First-principles data

B2 YZn [Pm-3m] / GGA-PBE / mean linear thermal expansion coefficient at 300 K: 13.03 10⁻⁶/K / mean Grüneisen parameter at 300 K: 1.327 / heat capacity at constant pressure at 300 K: 50.80 J/(mol K) / entropy at 298.15 K: 85.32 J/(mol K)
ordered AlAs$_{0.75}$P$_{0.25}$ [P$\bar{4}$3m, #215] / PET-OMAD-S (machine-learned potential) / mean linear thermal expansion coefficient at 300 K: 3.597 10⁻⁶/K / mean Grüneisen parameter at 300 K: 0.471 / heat capacity at constant pressure at 300 K: 43.70 J/(mol K) / entropy at 298.15 K: 53.10 J/(mol K)
ordered Hf$_{0.75}$Zr$_{0.25}$N [Pm$\bar{3}$m, #221] / GGA-PBEsol / mean linear thermal expansion coefficient at 300 K: 6.049 10⁻⁶/K / mean Grüneisen parameter at 300 K: 1.808 / heat capacity at constant pressure at 300 K: 40.08 J/(mol K) / entropy at 298.15 K: 42.62 J/(mol K)
NaCl / PET-OMAD-S (machine-learned potential) / mean linear thermal expansion coefficient at 300 K: 37.05 10⁻⁶/K / mean Grüneisen parameter at 300 K: 1.549 / heat capacity at constant pressure at 300 K: 50.34 J/(mol K) / entropy at 298.15 K: 72.48 J/(mol K); vs experiment: linear thermal expansion coefficient 40.4 10⁻⁶/K (NaCl structure, 300 K, X-ray diffraction), Grüneisen parameter 1.63 (derived from expansion, compressibility and heat capacity), heat capacity 12 cal/(mol K) (298 K), standard entropy 72.13 J/(mol K) (halite, 298 K)
AlB2-type ZrB$_{2}$ [P6/mmm, #191] / GGA-PBEsol / mean linear thermal expansion coefficient at 300 K: 4.652 10⁻⁶/K / mean Grüneisen parameter at 300 K: 1.328 / heat capacity at constant pressure at 300 K: 48.18 J/(mol K) / entropy at 298.15 K: 34.92 J/(mol K); vs experiment: linear thermal expansion coefficient 6.9 10⁻⁶/K (ceramic, 298 to 1273 K), heat capacity 48.2 J/(mol K) (C32, 298 K), standard entropy 35.9 J/(mol K) (298 K)
fcc K / GGA-PBEsol (remark: doubtful) / mean linear thermal expansion coefficient at 300 K: 59.46 10⁻⁶/K / mean Grüneisen parameter at 300 K: 1.123 / heat capacity at constant pressure at 300 K: 26.86 J/(mol K) / entropy at 298.15 K: 61.46 J/(mol K); vs experiment: K (Im-3m): linear thermal expansion coefficient 83 10⁻⁶/K, heat capacity 29.3 J/(mol K) (298 K), standard entropy 15.2 cal/(mol K) (298 K, heat capacity integration); K (bcc, Im-3m): Grüneisen parameter 1.3
Zr$_{2}$NbB$_{6}$ [R$\bar{3}$m, #166] / GGA-PBEsol / mean linear thermal expansion coefficient at 300 K: 4.903 10⁻⁶/K / mean Grüneisen parameter at 300 K: 1.427 / heat capacity at constant pressure at 300 K: 145.62 J/(mol K) / entropy at 298.15 K: 107.82 J/(mol K)
rock-salt RbCl / GGA-PBE / mean linear thermal expansion coefficient at 300 K: 41.55 10⁻⁶/K / mean Grüneisen parameter at 300 K: 1.647 / heat capacity at constant pressure at 300 K: 52.14 J/(mol K) / entropy at 298.15 K: 98.24 J/(mol K); vs experiment: linear thermal expansion coefficient 38.13 10⁻⁶/K (powder, 293 to 463 K, X-ray diffraction), Grüneisen parameter 1.618 (rock salt, 300 K), heat capacity 51.6 J/(mol K) (rock salt, 298 K), standard entropy 96 J/(mol K) (cubic, 298 K)
ordered Sr$_{0.25}$Ca$_{0.75}$S [Pm$\bar{3}$m, #221] / GGA-PBEsol / mean linear thermal expansion coefficient at 300 K: 13.74 10⁻⁶/K / mean Grüneisen parameter at 300 K: 1.492 / heat capacity at constant pressure at 300 K: 47.30 J/(mol K) / entropy at 298.15 K: 59.58 J/(mol K)
ordered LiBr$_{0.25}$Cl$_{0.75}$ [Pm$\bar{3}$m, #221] / PET-OMAD-S (machine-learned potential) / mean linear thermal expansion coefficient at 300 K: 38.74 10⁻⁶/K / mean Grüneisen parameter at 300 K: 1.749 / heat capacity at constant pressure at 300 K: 49.26 J/(mol K) / entropy at 298.15 K: 64.02 J/(mol K)
rock-salt PbTe [Fm$\bar{3}$m, #225], at p = 3 GPa / GGA-PBEsol / mean linear thermal expansion coefficient at 300 K: 12.31 10⁻⁶/K / mean Grüneisen parameter at 300 K: 1.661 / heat capacity at constant pressure at 300 K: 50.12 J/(mol K) / entropy at 298.15 K: 103.26 J/(mol K); vs experiment: PbTe (Fm-3m) at ambient pressure: linear thermal expansion coefficient 19.6 10⁻⁶/K (300 K, X-ray diffraction); PbTe (altaite, Fm-3m) at ambient pressure: standard entropy 110 J/(mol K) (298.15 K); PbTe (cubic, Fm-3m) at ambient pressure: heat capacity 50.6 J/(mol K) (298 K); PbTe (rocksalt, Fm-3m) at ambient pressure: Grüneisen parameter 2.03 (X-ray diffraction)
cadmium thiogallate (CdGa$_{2}$S$_{4}$) / GGA-PBEsol / mean linear thermal expansion coefficient at 300 K: 7.892 10⁻⁶/K / mean Grüneisen parameter at 300 K: 0.579 / heat capacity at constant pressure at 300 K: 157.85 J/(mol K) / entropy at 298.15 K: 213.43 J/(mol K); vs experiment: heat capacity 162 J/(mol K) (300 K), standard entropy 226.1 J/(mol K) (298 K, heat capacity integration)
B1 CaS, at p = 1 GPa / PET-OMAD-S (machine-learned potential) / mean linear thermal expansion coefficient at 300 K: 12.40 10⁻⁶/K / mean Grüneisen parameter at 300 K: 1.342 / heat capacity at constant pressure at 300 K: 46.64 J/(mol K) / entropy at 298.15 K: 55.70 J/(mol K); vs experiment: CaS (Fm-3m) at ambient pressure: heat capacity 47.4 J/(mol K) (single crystal, 298 K), standard entropy 56.6 J/(mol K) (298 K); CaS (rock salt, Fm-3m) at ambient pressure: linear thermal expansion coefficient 17 10⁻⁶/K (298 K)
KMgP [P4/nmm] / PET-OMAD-S (machine-learned potential) / mean linear thermal expansion coefficient at 300 K: 22.35 10⁻⁶/K / mean Grüneisen parameter at 300 K: 1.285 / heat capacity at constant pressure at 300 K: 71.10 J/(mol K) / entropy at 298.15 K: 94.17 J/(mol K)
YScNi$_{2}$Bi$_{2}$ [P$\bar{4}$m2, #115] / PET-OMAD-S (machine-learned potential) / mean linear thermal expansion coefficient at 300 K: 11.93 10⁻⁶/K / mean Grüneisen parameter at 300 K: 1.651 / heat capacity at constant pressure at 300 K: 145.56 J/(mol K) / entropy at 298.15 K: 216.72 J/(mol K)
Tc [Fm$\bar{3}$m, #225] / GGA-PBEsol / mean linear thermal expansion coefficient at 300 K: 8.061 10⁻⁶/K / mean Grüneisen parameter at 300 K: 2.712 / heat capacity at constant pressure at 300 K: 25.08 J/(mol K) / entropy at 298.15 K: 34.84 J/(mol K); vs experiment: Tc (P63/mmc): heat capacity 23.5 J/(mol K); Tc (hcp, P63/mmc): linear thermal expansion coefficient 8.06 10⁻⁶/K
rock-salt PbSe / GGA-PBE / mean linear thermal expansion coefficient at 300 K: 23.59 10⁻⁶/K / mean Grüneisen parameter at 300 K: 2.440 / heat capacity at constant pressure at 300 K: 51.78 J/(mol K) / entropy at 298.15 K: 104.56 J/(mol K); vs experiment: linear thermal expansion coefficient 19.4 10⁻⁶/K (295 K), Grüneisen parameter 1.65 (NaCl type), heat capacity 50.2 J/(mol K) (298.15 K, evaluated compilation), standard entropy 102.5 J/(mol K) (298 K)
Na$_{4}$MgZn$_{3}$As$_{4}$ [I$\bar{4}$2m, #121] / PET-OMAD-S (machine-learned potential) / mean linear thermal expansion coefficient at 300 K: 26.75 10⁻⁶/K / mean Grüneisen parameter at 300 K: 1.549 / heat capacity at constant pressure at 300 K: 296.6 J/(mol K) / entropy at 298.15 K: 439.6 J/(mol K)
RhAl [R-3m] / PET-OMAD-S (machine-learned potential) / mean linear thermal expansion coefficient at 300 K: 9.530 10⁻⁶/K / mean Grüneisen parameter at 300 K: 1.921 / heat capacity at constant pressure at 300 K: 45.40 J/(mol K) / entropy at 298.15 K: 51.30 J/(mol K)
fergusonite LaNbO$_{4}$ [C2/c, #15] / GGA-PBEsol / mean linear thermal expansion coefficient at 300 K: 10.86 10⁻⁶/K / mean Grüneisen parameter at 300 K: 1.711 / heat capacity at constant pressure at 300 K: 119.04 J/(mol K) / entropy at 298.15 K: 124.26 J/(mol K); vs experiment: linear thermal expansion coefficient 15 10⁻⁶/K (monoclinic fergusonite-type, average below the monoclinic-tetragonal transition)
B1 NaI, at p = 1 GPa / PET-OMAD-S (machine-learned potential) / mean linear thermal expansion coefficient at 300 K: 34.88 10⁻⁶/K / mean Grüneisen parameter at 300 K: 1.669 / heat capacity at constant pressure at 300 K: 51.36 J/(mol K) / entropy at 298.15 K: 94.58 J/(mol K); vs experiment: NaI (Fm-3m) at ambient pressure: linear thermal expansion coefficient 45 10⁻⁶/K (295 K, compiled room-temperature measurements), Grüneisen parameter 1.74, standard entropy 98.5 J/(mol K) (298 K); NaI (cubic, Fm-3m) at ambient pressure: heat capacity 52.5 J/(mol K) (single crystal)
fcc Pb / GGA-PBEsol / mean linear thermal expansion coefficient at 300 K: 23.73 10⁻⁶/K / mean Grüneisen parameter at 300 K: 2.395 / heat capacity at constant pressure at 300 K: 26.47 J/(mol K) / entropy at 298.15 K: 62.11 J/(mol K); vs experiment: linear thermal expansion coefficient 28.8 10⁻⁶/K (291 K, comparison with fused quartz), Grüneisen parameter 2.73 (298 K, from thermal expansion data), heat capacity 26.1 J/(mol K) (approximate, building-grade material), standard entropy 64.8 J/(mol K) (fcc, 298 K)
Sc$_{3}$Rh$_{2}$Au [P$\bar{3}$m1, #164] / GGA-PBEsol / mean linear thermal expansion coefficient at 300 K: 11.05 10⁻⁶/K / mean Grüneisen parameter at 300 K: 1.960 / heat capacity at constant pressure at 300 K: 147.72 J/(mol K) / entropy at 298.15 K: 228.06 J/(mol K)
rock-salt KH / PET-OMAD-S (machine-learned potential) (remark: doubtful) / mean linear thermal expansion coefficient at 300 K: 45.69 10⁻⁶/K / mean Grüneisen parameter at 300 K: 1.399 / heat capacity at constant pressure at 300 K: 39.62 J/(mol K) / entropy at 298.15 K: 52.48 J/(mol K); vs experiment: linear thermal expansion coefficient 36 10⁻⁶/K (295 K, quoted from Handbook of Physical Quantities), heat capacity 37.91 J/(mol K)
ordered K$_{2}$Se$_{0.75}$S$_{0.25}$ [Pm$\bar{3}$m, #221] / GGA-PBEsol / mean linear thermal expansion coefficient at 300 K: 26.22 10⁻⁶/K / mean Grüneisen parameter at 300 K: 1.291 / heat capacity at constant pressure at 300 K: 75.21 J/(mol K) / entropy at 298.15 K: 128.52 J/(mol K) / mean electronic relative permittivity: 3.315 / long-wavelength refractive index (mean over directions): 1.821
AlSb / PET-OMAD-S (machine-learned potential) / mean linear thermal expansion coefficient at 300 K: 2.599 10⁻⁶/K / mean Grüneisen parameter at 300 K: 0.300 / heat capacity at constant pressure at 300 K: 45.50 J/(mol K) / entropy at 298.15 K: 65.10 J/(mol K); vs experiment: linear thermal expansion coefficient 4.4 10⁻⁶/K (polycrystal, 293 K, provisional evaluated values), Grüneisen parameter 0.6 (high-temperature value, thermal expansion), heat capacity 48.4 J/(mol K) (273 K), standard entropy 15.53 cal/(mol K) (298 K)
rock-salt SrSe / PET-OMAD-S (machine-learned potential) / mean linear thermal expansion coefficient at 300 K: 18.00 10⁻⁶/K / mean Grüneisen parameter at 300 K: 1.668 / heat capacity at constant pressure at 300 K: 49.86 J/(mol K) / entropy at 298.15 K: 82.18 J/(mol K)
Hf$_{2}$TiB$_{6}$ [R$\bar{3}$m, #166] / GGA-PBEsol / mean linear thermal expansion coefficient at 300 K: 4.714 10⁻⁶/K / mean Grüneisen parameter at 300 K: 1.338 / heat capacity at constant pressure at 300 K: 141.39 J/(mol K) / entropy at 298.15 K: 110.97 J/(mol K)
Sc$_{4}$Ag$_{3}$Rh [Im$\bar{3}$m, #229] / PET-OMAD-S (machine-learned potential) / mean linear thermal expansion coefficient at 300 K: 15.55 10⁻⁶/K / mean Grüneisen parameter at 300 K: 2.144 / heat capacity at constant pressure at 300 K: 196.96 J/(mol K) / entropy at 298.15 K: 313.04 J/(mol K)
antifluorite Na$_{2}$S / GGA-PBE / mean linear thermal expansion coefficient at 300 K: 26.34 10⁻⁶/K / mean Grüneisen parameter at 300 K: 1.346 / heat capacity at constant pressure at 300 K: 72.96 J/(mol K) / entropy at 298.15 K: 97.29 J/(mol K); vs experiment: heat capacity 82.89 J/(mol K), standard entropy 96 J/(mol K)
B1 NaH / GGA-PBEsol (remark: doubtful) / mean linear thermal expansion coefficient at 300 K: 34.91 10⁻⁶/K / mean Grüneisen parameter at 300 K: 1.222 / heat capacity at constant pressure at 300 K: 35.60 J/(mol K) / entropy at 298.15 K: 38.08 J/(mol K); vs experiment: linear thermal expansion coefficient 64 10⁻⁶/K (295 K, quoted from Handbook of Physical Quantities), heat capacity 36.39 J/(mol K) (298 K), standard entropy 40 J/(mol K) (298.15 K, evaluated compilation)
B1 SrTe / LDA / mean linear thermal expansion coefficient at 300 K: 14.23 10⁻⁶/K / mean Grüneisen parameter at 300 K: 1.442 / heat capacity at constant pressure at 300 K: 49.74 J/(mol K) / entropy at 298.15 K: 89.70 J/(mol K)